We ran r2SCAN on BeP$_{2}$O$_{6}$ in P2$_{1}$/c and found that its average volume per atom is 11.6 Å³ per atom. In experiments on it, the volume is 11.51 Å³/atom (diffraction).
When Fe in Pmmm is calculated with r2SCAN, the average volume per atom is 12.0 Å³ per atom. Experiment gives Fe (Im-3m) a volume of 11.64 Å³/atom (10 K, diffraction).
When P$_{2}$S$_{3}$ in P2$_{1}$/m is calculated with rev-vdW-DF2, the average volume per atom is 20.0 Å³ per atom.
When CsCN in Cc (at 0.5 GPa) is calculated with PET-OMAD-S (machine-learned potential), the average volume per atom is 28.9 Å³ per atom.
When NaYSn$_{2}$Br$_{8}$ (sodium yttrium tin bromide) in P2/m is calculated with r2SCAN+rVV10, the average volume per atom is 33.0 Å³ per atom.
We ran r2SCAN on Mo$_{3}$Co$_{3}$Pt$_{2}$ intermetallic in Pmm2 and found that its average volume per atom is 14.0 Å³ per atom.
When FeNiP in I-4m2 is calculated with r2SCAN, the average volume per atom is 12.1 Å³ per atom.
When Ti$_{3}$SnO$_{7}$ (titanium tin oxide) in P2$_{1}$/m is calculated with r2SCAN, the average volume per atom is 12.0 Å³ per atom.
We ran r2SCAN on BaMg$_{3}$SiN$_{4}$ in I4$_{1}$/a and found that its average volume per atom is 13.0 Å³ per atom.
When Ru3Si in P4/mmm is calculated with r2SCAN, the average volume per atom is 13.0 Å³ per atom.
We ran PET-OMat-S (machine-learned potential) on HfTiNi$_{3}$CuGa$_{2}$ in P3m1 (2 + 2 superlattice) and found that its average volume per atom is 14.1 Å³ per atom.
When SrO$_{2}$ (strontium oxide) in I4/mmm is calculated with r2SCAN, the average volume per atom is 13.9 Å³ per atom. As measured, it has a volume of 13.76 Å³/atom (diffraction).
We ran r2SCAN+rVV10 on La$_{32}$RuBi$_{15}$Sb$_{16}$ (lanthanum ruthenium bismuth antimonide) in Pm$\bar{3}$m and found that its average volume per atom is 35.2 Å³ per atom.
When Cu$_{3}$S$_{2}$F$_{2}$ in P2$_{1}$/c is calculated with r2SCAN, the average volume per atom is 15.5 Å³ per atom.
When MgFeF6 in R-3 is calculated with r2SCAN (remark: doubtful: two programs disagree under PBEsol), the average volume per atom is 12.1 Å³ per atom.
When HfNi12Zn2Ga in P4/mmm is calculated with r2SCAN, the average volume per atom is 11.4 Å³ per atom.
We ran r2SCAN on K$_{6}$SrI$_{8}$ (potassium strontium iodide) in Fm$\bar{3}$m and found that its average volume per atom is 47.3 Å³ per atom.
We ran r2SCAN on Mg$_{5}$Rh$_{6}$Sb (magnesium rhodium antimonide) in Immm and found that its average volume per atom is 15.0 Å³ per atom.
We ran BEEF-vdW on MoPtAu intermetallic in Cmmm and found that its average volume per atom is 16.5 Å³ per atom.
We ran PBEsol on Sc$_{2}$IrCo intermetallic in Fm$\bar{3}$m and found that its average volume per atom is 15.5 Å³ per atom.
We ran r2SCAN on RbMg$_{4}$Bi$_{3}$ intermetallic in P4/mmm (remark: doubtful: two programs disagree under PBEsol) and found that its average volume per atom is 32.8 Å³ per atom.
When WRe$_{2}$C$_{2}$ (tungsten rhenium carbide) in P6$_{3}$/mmc is calculated with r2SCAN, the average volume per atom is 11.1 Å³ per atom.
When Ca2Pt2GaSn3 in Cm (at 1 GPa) is calculated with r2SCAN, the average volume per atom is 21.6 Å³ per atom.
When Cs2AgNbS4 in Fddd is calculated with r2SCAN+rVV10, the average volume per atom is 31.7 Å³ per atom. Experiment gives it a volume of 32.21 Å³/atom (diffraction).
When ReS8Ti2V in Imm2 is calculated with r2SCAN+D3(BJ), the average volume per atom is 18.1 Å³ per atom.
When CGeSi$_{3}$ in R3m is calculated with PET-MAD-S 1.6 (machine-learned potential), the average volume per atom is 16.4 Å³ per atom.
When CaNO2Ta in P4/mmm is calculated with SCAN, the average volume per atom is 12.7 Å³ per atom.
We ran PBEsol on Ca2Zn3Al in Cm and found that its average volume per atom is 20.6 Å³ per atom.
When tetragonal CaTiO$_{3}$ perovskite is calculated with r2SCAN, the average volume per atom is 11.2 Å³ per atom. In experiments on it, the volume is 11.76 Å³/atom (298 K, diffraction).
When Y$_{3}$Ni$_{4}$Si$_{4}$ (yttrium nickel silicide) in Immm is calculated with r2SCAN, the average volume per atom is 16.5 Å³ per atom.
When TiHfPtSe$_{6}$ (titanium hafnium platinum selenide) in P312 is calculated with rVV10, the average volume per atom is 24.0 Å³ per atom.
When ordered Si$_{0.125}$Ge$_{0.875}$ in P$\bar{4}$m2 (at 3 GPa) is calculated with r2SCAN, the average volume per atom is 21.6 Å³ per atom.